Simulation summary

BaCu2O4 (space group Fmmm, #69), (011)-oriented surface | r²SCAN+rVV10 | surface energy per unit area: 0.66 J/m^2
C16H20Cl2FeMnN6O2 (space group P-1, #2), (10-1)-oriented surface, 3 H termination above H | r²SCAN+rVV10 | occupied surface-state energy referenced to the valence band top: 0.10 eV | isotropic surface stress f (tensile positive): 0.0 N/m
Cs3RbK4I8 (space group R-3m, #166) | r²SCAN+rVV10 | principal EFG component Vzz at the Cs site: -2.49 ×10²¹ V/m² | electric field gradient asymmetry η at the cesium nucleus: 0.45 | absolute value of the nuclear quadrupole coupling constant of cesium: 0.206 MHz | highest pure quadrupole resonance frequency of cesium: 0.043 MHz | principal EFG component Vzz at the Rb site: -1.33 ×10²¹ V/m² | electric field gradient asymmetry η at the rubidium nucleus: 0.00
Nd2Te3 (space group Pnma, #62) | vdW-DF-cx | V/N: 31.6 Å³ per atom; vs experimental value: volume 31.72 Å³/atom (153 K, diffraction)